Computed values

PBEsol run on rutile O2Ta (P42/mnm) (remark: without LO-TO splitting) finished: top optical phonon = 675 cm-1
r²SCAN+rVV10 run on UH8C14O6 (C2/m) (remark: has imaginary modes; without LO-TO splitting) finished: top optical phonon = 3216 cm-1
PET-MAD-S 1.6 (machine-learned potential) run on Ta2SiC (Imm2), on the lattice of W2SiC (remark: without LO-TO splitting) finished: top optical phonon = 549 cm-1
PBEsol run on Br4CsCu2Li (I222), [100] axis strained by +1%, remaining dimensions unchanged (remark: without LO-TO splitting) finished: top optical phonon = 311 cm-1
MACE-MPA-0 (machine-learned potential) run on Al2STe (P4/mmm) (remark: without LO-TO splitting) finished: top optical phonon = 247 cm-1
SevenNet-0+D3(BJ) (machine-learned potential) run on CdMnS2 (R3m) (remark: not the ground state; without LO-TO splitting) finished: top optical phonon = 289 cm-1
LDA run on PbSe2 (I4/mcm) (remark: without LO-TO splitting) finished: top optical phonon = 251 cm-1
r2SCAN run on zinc-blende InSb (F-43m) (remark: without LO-TO splitting) finished: top optical phonon = 174 cm-1; vs experimental value: highest zone-centre phonon = 184.8 cm⁻¹
HSE12s run on ZrNi2Si2 (I4/mmm), -1.5% biaxial strain in the (110) plane (remark: without LO-TO splitting) finished: top optical phonon = 505 cm-1
PBEsol run on Al3InN2Sb2 (R3m) (remark: without LO-TO splitting) finished: top optical phonon = 694 cm-1
r²SCAN+U run on TbCrO3 (Pnma) (remark: without LO-TO splitting) finished: top optical phonon = 709 cm-1
SG4 run on Ba6MgSe8Zn (R32) (remark: without LO-TO splitting) finished: top optical phonon = 366 cm-1
r2SCAN run on LiCdPO4 (Pna21) (remark: without LO-TO splitting) finished: top optical phonon = 1121 cm-1
PBEsol run on C5Si4Ti (I-4), (001) in-plane biaxial strain of +1.2% (remark: without LO-TO splitting) finished: top optical phonon = 794 cm-1
rVV10 run on C7H10O5 (P21), external pressure of 6 GPa (remark: without LO-TO splitting) finished: top optical phonon = 3131 cm-1
PBE+D3 run on alpha-Sn (Fd-3m) (remark: without LO-TO splitting) finished: top optical phonon = 180 cm-1; vs experimental value: Sn (alpha (diamond cubic), Fd-3m): highest zone-centre phonon = 196.7 cm⁻¹ (film, 300 K, Raman mapping)